cubic Na (Im3̄m, cubic), P = 6 GPa / LDA / average DOS within approximately ±0.2 eV of the Fermi level: 0.358 states/eV per atom / mean magnitude of the group velocity on the Fermi surface: 11.78 10⁵ m/s / G_VRH: 5.92 GPa / isotropic Young's modulus in the Voigt–Reuss–Hill (VRH) scheme: 16.63 GPa / stiffness matrix element C11: 31.40 GPa / stiffness matrix element C12: 27.83 GPa; vs lab value: Na (Im-3m) at ambient pressure: shear modulus 2.1 GPa (Voigt-Reuss-Hill average of measured elastic constants), C11 7 GPa (single crystal, 300 K), C12 6.1 GPa (single crystal, 300 K); Na (bcc, Im-3m) at ambient pressure: Young's modulus 6.8 GPa (298 K)
δ-AuSn (P6₃/mmc, hexagonal), +0.8% (112̄0) biaxial strain / PBEsol / electron-phonon resistivity at 300 K: 11 uOhm cm; vs lab value: unstrained AuSn (nickel arsenide structure, P63/mmc): resistivity 10 μΩ cm (298 K, approximate)
Pb2GeTeSe2 (P3m1) / r2SCAN+rVV10 (remark: without LO-TO splitting) / highest Γ-point phonon frequency: 166 cm^-1
elpasolite Cs₂NaLuBr₆ (Fm3̄m, cubic) / r2SCAN+rVV10 / calculated density: 4.55 g/cm³ / energy relative to the most stable decomposition products: -15 meV per atom / cohesive energy E_c: 3.70 eV/atom; vs lab value: Cs2NaLuBr6 (Fm-3m): density 4.3 g/cm³ (Ce-doped)
monoclinic CsK₂La₃S₆ (C2/m, monoclinic) / PBEsol (remark: doubtful) / orientationally averaged effective hole mass (harmonic average): 0.756 m_e
hexagonal Zr₂GaN (P6₃/mmc, hexagonal) / PBE / calculated density: 6.79 g/cm³ / energy relative to the most stable decomposition products: 20 meV per atom / cohesive energy E_c: 6.24 eV/atom / electronic DOS g(E_F): 0.32 per eV per atom
theta-TaN, uniaxial strain ε = +1.5% along [11̄00] / PBE / average volume per atom: 11 A^3/atom; vs lab value: unstrained TaN (P-6m2): volume 10.78 Å³/atom (diffraction)
tetragonal CeIr₂B₂C (I4/mmm, tetragonal) / PBE / net spin moment: 0.0 μB per atom